Computed values

When tetragonal ZrCuGe (P4/nmm) is calculated with MACE-MPA-0 (machine-learned potential), the lowest optical phonon at the zone centre (negative if imaginary) is 90.01 cm⁻¹. When L12 ScAl3 (Pm-3m) is calculated with MS2, the density is 3.07 g/cm³ and the states at Fermi level is 0.31 per eV per atom. Measurements on ScAl3 (Pm-3m) find a density of 3.032 g/cm³ (X-ray density). We ran B3LYP on stannite-type CuMn₂InSe₄ and found that its lowest optical phonon at the zone centre (negative if imaginary) is 63.93 cm⁻¹. When rhombohedral RbK₂LaCl₆ (R3) is calculated with r²SCAN+rVV10, the electron density of states mass is 39 m_e, the effective density of conduction states at 300 K is 6.2e+21 per cm³, the distance to the next conduction band is 0.07 eV, the hole mass is 42 m_e, the hole density of states mass is 30 m_e and the effective density of valence states at 300 K is 4.1e+21 per cm³. When orthorhombic ordered Sc₀.₅Al₀.₅N (Pmc2₁) is calculated with DFT (r2SCAN), the bulk modulus is 159 GPa. We ran DFT (r2SCAN) on the beryllium-vacancy pair (Be(Ga)–Vac(Ga)) in hexagonal gallium mononitride (remark: Be_Ga–v_Ga(0) can rearrange into a lower defect; Be_Ga–v_Ga can rearrange into a lower defect) and found that its binding energy (positive if they attract) (Be_Ga(-1) + v_Ga(+1) → Be_Ga–v_Ga(0)) is 0.56 eV. We ran SevenNet-l3i5 (machine-learned potential) on SrAuSi (P-6m2) and found that its shear modulus (Hill average) is 21.12 GPa, its Young's modulus (Hill average) is 56.65 GPa, its elastic constant C11 is 108.6 GPa, its elastic constant C12 is 68.84 GPa, its elastic constant C13 is 38.94 GPa and its elastic constant C33 is 63.42 GPa. We ran mBEEF on orthorhombic Mg₂Ga (Pnma) and found that its density of states within about 0.4 eV of the Fermi level is 0.313 states/eV per atom. We ran r²SCAN + SOC on tetragonal ordered Cu₃Ta₀.₅Nb₀.₅S₄ (P4̄m2) and found that its undoped Seebeck coefficient (900 K) is 152 μV/K. When trigonal CoIrF₆ (P3̄) is calculated with DFT-PBEsol, the density of states within about 0.4 eV of the Fermi level is 0.600 states/eV per atom, the spin polarisation near the Fermi level is -55.05 %, the largest spin moment on one atom is 2.672 μB and the energy relative to the R-3 order is 36.49 meV/atom. We ran r²SCAN+rVV10 on tetragonal AgCuMgSiTe₄ (I4̄) (remark: doubtful) and found that its electron effective mass is 0.15 electron masses. We ran r²SCAN+U on cubic SrCaTiNbO₆ (F4̄3m) and found that its field gradient Vzz (Sr) is 0.00 ×10²¹ V/m², its field gradient Vzz (Ca) is 0.00 ×10²¹ V/m², its field gradient Vzz (Ti) is 0.00 ×10²¹ V/m², its field gradient Vzz (Nb) is 0.00 ×10²¹ V/m², its field gradient Vzz (O) is 0.73 ×10²¹ V/m² and its field gradient's asymmetry (O) is 0.19. When cubic Cs₂NaAcF₆ (Fm3̄m) is calculated with hybrid DFT (HSE06), the theoretical band gap is 8.13 eV. We ran HSE06+D3(BJ) on triclinic AuTeH (P1̄) and found that its density of states within about 0.2 eV of the Fermi level is 0.090 states/eV per atom. We ran r²SCAN0 on hexagonal Ce₃Ga₃Ge₂O₁₀S₃ (P6̄2c) (structure from r2SCAN relaxation) and found that its theoretical band gap is 4.46 eV. We ran hybrid DFT (HSE06) on PbSnP4N8 (Pc) and found that its theoretical least direct gap is 3.81 eV and its theoretical band gap with spin-orbit coupling is 3.22 eV. When the (210) surface of In3GaSe3 (Pnnm) is calculated with r²SCAN+rVV10, the surface energy is 0.49 J/m². We ran r²SCAN+rVV10 on Co4PdPt3 (I4/mmm) and found that its volume is 13.2 Å³ per atom. We ran r²SCAN+U on monoclinic double perovskite Sr₂MnTeO₆ and found that its gap slope with pressure is -10.2 meV/GPa, its theoretical gap slope with log volume is 1.37 eV, its theoretical least direct gap slope with log volume is 1.37 eV, its log moment slope with log volume is 0.08 and its hydrostatic bulk modulus is 134 GPa. We ran DFT (r2SCAN) on a neutral Ba vacancy in Ba3YB9O18 (P63/m) (site 2a at 0 0 0.25, Ba-rich) and found that its formation energy is 11.76 eV. When tetragonal Nb₂V (I4/mmm) (partner: MgO(001), face: (0 0 1)) is calculated with a learned potential, on a structure that it relaxed and DFT didn't, the work of adhesion to MgO(001) by a learned potential, on a structure that it relaxed and DFT didn't is 0.45 J/m², the wetting ratio with MgO(001) by a learned potential, on a structure that it relaxed and DFT didn't is 0.090 and the energy of the interface with MgO(001) by a learned potential, on a structure that it relaxed and DFT didn't is 3.33 J/m². When hexagonal MnAu₁₂Zn₃ (P6̄m2) is calculated with DFT (r2SCAN), the states at the Fermi level per eV per atom of its element (Mn 3d) is 0.24, the states at the Fermi level per eV per atom of its element (Au 5d) is 0.081 and the states at the Fermi level per eV per atom of its element (Zn 3d) is 0.003. When glassy Ge₂Sb₂TeSe₄ is calculated with r²SCAN+rVV10 (remark: a learned potential made the glass; this method failed its lab check; its conductivities tend to be low), the Allen-Feldman thermal conductivity (600 K) is 0.146 W/(m K). We ran r²SCAN+U on CaV4O9 (P4/n) and found that its largest spin moment within a sphere is 0.70 μB and its best other order less best altermagnet is -0.5 meV per magnetic atom. When hexagonal V₄AuAlB₂ (P6̄m2) (with the lattice vectors of V₄AuAlC₂) is calculated with DFT (r2SCAN), the density of states within about 0.2 eV of the Fermi level is 0.405 states/eV per atom, the shear modulus (Hill average) is 110.3 GPa, the Young's modulus (Hill average) is 281.8 GPa, the elastic constant C11 is 347.5 GPa, the elastic constant C12 is 138.0 GPa and the elastic constant C13 is 139.9 GPa. We ran r²SCAN+rVV10 on monoclinic MnPd₂Te₆ (C2/m) and found that its plasma frequency is 3.13 eV, its rms Fermi velocity is 5.07 ×10⁵ m/s, its resistivity times mean free path is 27.1 ×10⁻¹⁶ Ω m², its lowest plasma frequency is 2.70 eV, its highest plasma frequency is 3.33 eV and its resistivity times mean free path along best axis is 24.2 ×10⁻¹⁶ Ω m². We ran DFT (r2SCAN) on Ca2PtNiGe2 (P-4m2) and found that its formation energy is -0.67 eV per atom. When monoclinic ordered Cs₁.₅K₀.₅AgSb (Pm) is calculated with r²SCAN+rVV10 shifted to the HSE06 gap, the refractive index at 589 nm (at 32° from a) is 2.77, the refractive index at 589 nm (along b) is 3.52 and the refractive index at 589 nm (at 49° from c) is 3.55. When rhombohedral Cs₂ThW₃O₁₂ (R3̄m) is calculated with r²SCAN + SOC, the valence spin splitting is 0.00 meV, the valence spin splitting coefficient α is 0.00 eV Å, the conduction spin splitting is 0.00 meV and the conduction spin splitting coefficient α is 0.00 eV Å. We ran r²SCAN+rVV10 on a neutral zirconium vacancy defect (Vac(Zr)) in trigonal Zr₅Te₆ (P3̄m1) (Wyckoff position 6g (0.3, 0, 0), Zr-rich limit) and found that its formation energy is 1.18 eV. We ran hybrid DFT (HSE06) on tetragonal Pb₄Ga₄GeS₁₂ (P4̄2₁c) (+1.2% (001) biaxial strain) and found that its lowest optical phonon at the zone centre (negative if imaginary) is 26.08 cm⁻¹. We ran r²SCAN+rVV10 on monoclinic Ca₇CuPt₂O₁₂ (C2) and found that its volume is 12.4 Å³ per atom. Experiment gives it a volume of 12.37 Å³/atom (diffraction).